Task: estimate the r2SCAN result for type-II clathrate Ge (T = 300 K).
Answer: third-order anharmonic force in classically sampled thermal configurations as a percent of the harmonic force 15, percent 4-phonon contribution to τ⁻¹ of heat-carrying phonons 5 and Wigner coherence term as a percentage of total κ_L 1

Task: estimate the r2SCAN result for monoclinic AgZn₃(CO₃)₄ in C2 (T = 300 K).
Answer: median free path of the heat carriers 20 nm, median group speed of heat-conducting phonon modes 2.8 km s⁻¹ and median heat-carrier lifetime 5.7 ps

Q: What does r2SCAN+SOC give for rhombohedral ScInSe₂ in R3m (remark: The undoped crystal's own electrons and holes change the coefficient by 10 μV/K or more up to 10¹⁹ per cm³ at 300 K, up to 10¹⁹ at 600 K and up to 10²⁰ at 900 K, and the second set's often at heavier doping and lower temperature too. Those values, of which some even have their sign reversed, hang on the gap, and on giving electrons and holes the same relaxation time. r2SCAN usually makes a gap too narrow. HSE06 gives these bands a gap of 0.36 eV)?
A: The undoped Seebeck coefficient α at room temperature (scattering rate ∝ DOS) is 155 μV/K, the undoped Seebeck coefficient α at 600 K (scattering rate ∝ DOS) is 118 μV/K and the undoped Seebeck coefficient α at 900 K (scattering rate ∝ DOS) is 104 μV/K.

Q: What does r2SCAN+rVV10 shifted to the HSE06 gap give for monoclinic LiUBr₆ in C2/c?
A: The refractive index along c* at a wavelength of 589 nm is 2.06, the refractive index for 589 nm light polarised parallel to the a-axis is 2.08 and the n_b(589 nm) is 2.08.

Task: estimate the r2SCAN result for orthorhombic Ca₂Mg₃In₅ in Ibam.
Answer: mean Bader effective charge Q_B of Ca 1.38 e, mean Bader effective charge Q_B of Mg 1.34 e and mean Bader effective charge Q_B of In -1.36 e

Task: estimate the r2SCAN result for monoclinic La₂CrN₃ in C2/c.
Answer: Bader volume averaged over La sites 19.4 Å^3, Bader volume averaged over Cr sites 9.4 Å^3 and Bader volume averaged over N sites 14.5 Å^3

Task: estimate the r2SCAN result for a (001) slab of tetragonal Sr₂ZnN₂ in I4/mmm (top layer Sr, then N, from the bulk band edges) (remark: The ionisation energy lies outside the usual range, so it may be wrong).
Answer: surface electron affinity (EA) 0.52 eV

Task: estimate the r2SCAN+U result for Rb2VO(P2O7) in P212121.
Answer: Pugh's ductility index (B/G) 1.80, v_l 4.24 km s⁻¹, transverse acoustic velocity 2.40 km s⁻¹, average sound velocity 2.67 km s⁻¹, Debye characteristic temperature 314 K and minimum lattice thermal conductivity 0.79 W/m·K

Task: estimate the r2SCAN+U result for monoclinic Cs₂NpBr₄Cl₂ in C2/m.
Answer: Np spin moment magnitude (with SOC) 2.75 Bohr magnetons

Task: estimate the r2SCAN result for Fr3Am(PO4)2 in P-3m1.
Answer: mean Bader effective charge Q_B of Fr 0.89 e, mean Bader effective charge Q_B of Am 2.23 e, mean Bader effective charge Q_B of P 3.85 e and mean Bader effective charge Q_B of O -1.57 e

Q: What does PBEsol give for PrZn2N2 in P-3m1 (remark: 4f moments left out)?
A: The net spin moment is 0.00 Bohr magnetons per atom.

Task: estimate the r2SCAN+rVV10 result for orthorhombic Sr₂ZnBi₂ in Ibam.
Answer: Fermi-level DOS including spin-orbit effects 0.10 per eV per atom

Task: estimate the r2SCAN+SOC result for holes in LiCa2SiN3 in P21/c.
Answer: peak τ-scaled power factor σS²/τ at room temperature 16 ×10¹⁰ W/(m K² s), peak τ-scaled power factor σS²/τ at 600 K 16 ×10¹⁰ W/(m K² s) and peak τ-scaled power factor σS²/τ at 900 K 15 ×10¹⁰ W/(m K² s)

Q: What does HSE06 give for trigonal Ca₂Au₂SbP in P3m1?
A: The calculated E_g (with SOC) is 0.00 eV.

Q: What does r2SCAN with HSE06 band edges give for the V_O defect in baghdadite (Ca₃ZrSi₂O₉) (site multiplicity 4, Wyckoff letter e, coordinates 0.34 0.61 0.02)?
A: The number of singly occupied orbitals in the +2 charge state is 0.00, the number of singly occupied orbitals in the +1 charge state is 1, the number of singly occupied orbitals in the 0 charge state is 0.00 and the number of singly occupied orbitals in the -1 charge state is 1.

Q: What does r2SCAN+U give for RbCuCl3 in C2/c?
A: The largest sphere-integrated spin magnetisation is 0.59 Bohr magnetons and the ΔE (lowest non-altermagnetic order minus lowest altermagnetic order) is -6.1 meV per magnetic atom.

Experiment gives unstrained LiNbO3 (R3c) a refractive index of 2.2 (at 1060 nm, 298 K).
Q: What does HSE06+BSE give for ilmenite-type LiNbO₃ (-2% (112̄0) biaxial strain)?
A: The binding energy E_b of the lowest-energy direct exciton is 0.908 eV, the spectral position of the lowest-energy bright exciton is 4.613 eV and the 589 nm refractive index with excitonic contributions included is 2.216.

Task: estimate the r2SCAN result for orthorhombic ScVFe in Imma.
Answer: Sc-site V_zz 1.15 ×10²¹ V/m², scandium electric field gradient (EFG) asymmetry parameter 0.59, magnitude of e²qQ/h at the Sc site 6.12 MHz, highest nuclear quadrupole resonance frequency of scandium 1.26 MHz, V-site V_zz -2.55 ×10²¹ V/m² and vanadium electric field gradient (EFG) asymmetry parameter 0.66

Task: estimate the r2SCAN+D3(BJ)-ATM result for tetragonal LaAgOSe in P4/nmm.
Answer: lowest ω_opt(Γ) (< 0 if imaginary) 44.19 cm-1, relative permittivity ε_r (electronic contribution, averaged over directions) 6.751 and directionally averaged long-wavelength refractive index 2.598

Task: estimate the r2SCAN result for orthorhombic HfNbB₃ in Cmcm (remark: metallic, and in good metals electrons carry most of the heat).
Answer: Pugh's ductility index (B/G) 1.15, v_l 7.72 km s⁻¹, transverse acoustic velocity 4.90 km s⁻¹, average sound velocity 5.39 km s⁻¹, Debye characteristic temperature 733 K and minimum lattice thermal conductivity 2.0 W/m·K

Q: What does r2SCAN give for cubic Ti₃SnH in Pm3̄m?
A: The largest sphere-integrated spin magnetisation is 0.26 Bohr magnetons.

Q: What does PBEsol give for orthorhombic CeCuIn₂ in Cmcm?
A: The calculated energy gap is 0.00 eV.

Measurements on Dy2Zn17 (P63/mmc) find a volume of 16.04 Å³/atom (diffraction).
Task: estimate the r2SCAN result for hexagonal Dy₂Zn₁₇ in P6₃/mmc.
Answer: volume 15.4 Å³/atom

Task: estimate the r2SCAN+rVV10 result for monoclinic GeTaF₇ in P2₁/m.
Answer: energy above the hull (EAH) 5 meV/atom, cohesive energy (E_coh) 5.13 eV/atom, crystal density 5.53 g/cm3 and formation energy E_f calculated with spin–orbit coupling (SOC) -3.058 eV/atom

Task: estimate the r2SCAN+rVV10 result for cubic Fr₂GdAgCl₆ in Fm3̄m.
Answer: calculated direct band gap 3.24 eV and calculated E_g (with SOC) 3.00 eV

Q: What does r2SCAN give for tetragonal CaUPd₆ in P4/mmm?
A: The shortest Pd–Pd distance is 2.85 angstrom, the nearest-neighbour U–Pd distance is 2.85 angstrom and the nearest-neighbour Ca–Pd distance is 2.91 angstrom.

Task: estimate the r2SCAN+rVV10 result for a (001) slab of tetragonal AgMg₂InSe₄ in I4̄2m (top layer a half-occupied layer of Mg, then 2 Se).
Answer: specific surface energy 0.80 J/m2

Q: What does r2SCAN give for Sc2Mg2AuHgZn2 in P-4m2?
A: The DOS at E_F is 0.29 per eV per atom.

Task: estimate the r2SCAN result for cubic AgGa₇ in Fm3̄m.
Answer: mean Bader effective charge Q_B of Ag -0.19 e and mean Bader effective charge Q_B of Ga 0.03 e

Q: What does HSE06 give for trigonal InAl₃Sb₃As in P3m1 (+2% biaxial strain in (112̄0), no Poisson relaxation)?
A: The calculated lowest direct bandgap is 0.234 eV, the total energy per atom referenced to zero strain is 9.954 meV/atom and the mean in-plane stress σ_∥ (positive = tensile) is 2.570 GPa.

Q: What does r2SCAN+rVV10 with HSE06 band edges give for the V_Te defect in orthorhombic SrCa₂Te₃ in Immm (4j site at (0.5, 0, 0.17), most favorable growth conditions for the defect) (remark: further charges may be stable)?
A: The formation energy (charge +2, Fermi level at VBM) is -2.24 eV, the formation energy (charge +1, Fermi level at VBM) is -1.15 eV and the formation energy (charge 0, Fermi level at VBM) is 0.84 eV.

Task: estimate the r2SCAN shifted to the HSE06 gap result for trigonal LaInIrO₆ in P3̄1c.
Answer: static index of refraction (electronic only) 2.47, ε_∞ 6.12, 589 nm refractive index 3.32, optical anisotropy Δn in the long-wavelength limit 0.206, birefringence (λ = 589 nm) 0.740 and direct optical absorption onset E_onset at 1 μm⁻¹ 2.04 eV